According to HSE06, triclinic C<sub>11</sub>H<sub>13</sub>NO<sub>3</sub>S in P-1, No. 2 has a theoretical band gap of 3.59 eV.

According to r²SCAN+rVV10, a substitutional As impurity at the Ge site (As<sub>Ge</sub>) in trigonal In<sub>3</sub>IrCa<sub>3</sub>Ge<sub>2</sub> in P31m, No. 157 (sublattice concentration 1/6) has an electronic density of states near the Fermi level (within about 0.4 eV) of 0.474 states/eV per atom.

At the r²SCAN+rVV10 level, monoclinic La<sub>4</sub>GeBiSe<sub>2</sub> in P2/m, No. 10 shows a (ρλ)_max (worst transport axis) of 33.7 ×10⁻¹⁶ Ω m².

According to r²SCAN with HSE06 band edges, a substitutional Br impurity at the S site (Br<sub>S</sub>) in monoclinic RbBS<sub>3</sub> in P2<sub>1</sub>/c, No. 14 (site 4e, (x, y, z) = (0.06, 0.7, 0.87), μ limit with the lowest defect E<sub>form</sub>) (remark: further charges may be stable) has a formation energy with the Fermi level at midgap of 1.72 eV.

According to PBEsol, trigonal BaSWO<sub>6</sub> in P3, No. 143 (remark: without LO-TO splitting) has an ω<sub>max</sub>(Γ) of 977 cm^-1.

At the r²SCAN with spin–orbit coupling level, rhombohedral RaLi<sub>4</sub>As<sub>2</sub> in R-3m, No. 166 shows a spin splitting ΔE<sub>VB</sub> of 0.00 meV, a spin-splitting coefficient α<sub>VB</sub> of 0.00 eV Å, a conduction band spin-splitting energy of 0.00 meV and a conduction-band spin-splitting coefficient α of 0.00 eV Å.

At the r²SCAN level, tetragonal Ga<sub>4</sub>NiFe<sub>2</sub> in I4/mmm, No. 139 shows a largest atom-resolved magnetic moment of 2.35 μB, a magnetic polarization J of 0.00 T, an absolute value of the spin polarization at E<sub>F</sub> of 0.00 % and a ferromagnetic stabilization energy relative to the lowest competing magnetic order of -165 meV per magnetic atom.

At the r²SCAN with spin–orbit coupling level, conduction electrons in triclinic Ga<sub>2</sub>ZnTe<sub>3</sub>Se in P1, No. 1 shows a (S²σ/τ)_max at room temperature of 7.9 ×10¹⁰ W/(m K² s), a (S²σ/τ)_max at T = 600 K of 28 ×10¹⁰ W/(m K² s) and a (S²σ/τ)_max at T = 900 K of 51 ×10¹⁰ W/(m K² s).

At the r²SCAN+rVV10 level, Cr3Te4 in C2/m shows a modulus of elasticity in shear of 30.7 GPa, a Young modulus of 77.9 GPa, a Poisson coefficient of 0.27, a mass density of 6.44 g/cc, a bulk modulus B of 56.5 GPa and a universal anisotropy index A^U of 0.22. When it is measured, the bulk modulus is 43 GPa (powder, synchrotron XRD in diamond anvil cell to 30 GPa).

According to r²SCAN, TlAg5F6 in C2/m has a V/N of 15.3 Å³ per atom.

According to HSE06, tetragonal NaK2AsBr2Cl4 in I4/mmm has a wavenumber of the lowest-lying optical phonon at the Brillouin zone centre (negative if imaginary) of -60.05 cm^-1.

According to r²SCAN, SrPd4Bi2 in P42/mnm has a ΔE<sub>f</sub> of -0.47 eV per atom.

At the r²SCAN+U, scaled to measurement level, rhombohedral ZnBa<sub>2</sub>TeO<sub>6</sub> in R-3m, No. 166 shows a Mn²⁺ emission energy (r2SCAN+U) of 1.70 eV.

According to a dielectric-dependent hybrid with spin–orbit coupling, the β-AlGaO<sub>3</sub>/β-Ga<sub>1.25</sub>Al<sub>0.75</sub>O<sub>3</sub> heterojunction, pseudomorphic on β-Al<sub>0.25</sub>Ga<sub>1.75</sub>O<sub>3</sub>(001) has a barrier height for electrons going from β-AlGaO3 to β-Ga1.25Al0.75O3 of -0.263 eV, a theoretical bandgap of β-AlGaO<sub>3</sub> of 6.114 eV and a theoretical bandgap of β-Ga1.25Al0.75O3 of 5.806 eV.

According to r²SCAN+rVV10, amorphous Sb<sub>0.59</sub>Te<sub>0.28</sub>Si<sub>0.08</sub>Se<sub>0.05</sub> (remark: a learned potential made the glass) has a ρ of 5.682 g/cc, a Young modulus of 25.706 GPa, an average coordination number of 2.880, a mean bond length of 2.816 Å and an energy of formation of 0.051 eV per atom.

At the rVV10 level, a two-dimensional structure of rhombohedral Hf<sub>2</sub>PSe<sub>2</sub> in R-3m, No. 166 (3-layer) shows an electronic density of states near the Fermi level (within about 0.2 eV) of 0.323 states/eV per atom.